DFT results

Compound & Symmetry & System & Method & Remark & Result & experiment \\
\hline
BaTe2O6 & Cmcm & - & r²SCAN & - & density 6.12 g/cm³; energy above competing phases -21 meV/atom; cohesive energy 4.30 eV/atom & - \\
rocksalt sodium chloride & Fm-3m & P = 4 GPa & HSE & - & calculated smallest direct gap 7.136 eV & NaCl (rock-salt, Fm-3m) at ambient pressure: band gap = 8.5 eV (approximate) \\
trigonal GaAl2N3 & P3m1 & (0001) biaxial strain, ε = +3% & GGA-PBE & - & calculated band gap 2.48 eV & GaAl2N3 (alloy, P63mc): band gap = 4.87 eV (film, optical transmittance and reflectance) \\
tetragonal YbCrTeO6 & P-421m & - & r2SCAN+U & - & density 7.04 g/cm³ & - \\
NbSe2 (niobium diselenide) & - & two-dimensional structure, two monolayers stacked with a 180° twist, selenium above selenium & LDA & - & density of states within about 0.2 eV of the Fermi level 0.882 states/eV per atom & - \\
tetragonal WTaCuAl5 & P4/mmm & - & GGA-PBEsol & without LO-TO splitting & top optical phonon 378 cm⁻¹ & - \\
rhombohedral Sb4C3 & R-3m & - & GGA-PBEsol & - & bulk modulus 62 GPa & - \\
rhombohedral Ba5Sb2O9Cl2 & R-3m & - & HSE & - & calculated least direct gap 2.99 eV & - \\
triclinic K3TcO2(CN)4 & P-1 & - & HSE & - & calculated least direct gap 3.90 eV & - \\
orthorhombic CsSr3PtI5 & Pmmm & - & rev-vdW-DF2 & - & density 4.57 g/cm³; energy above competing phases 215 meV/atom; states at Fermi level 0.24 per eV per atom & - \\
cubic LiNdPb6 & Fm-3m & - & LDA & 4f levels left out & calculated band gap 0.00 eV & - \\
tetragonal ordered Mg0.5Hg0.5S & P-4m2 & under biaxial strain of +2% in the (001) plane, other dimensions fixed & HSE06@PBE & - & calculated band gap 2.02 eV & - \\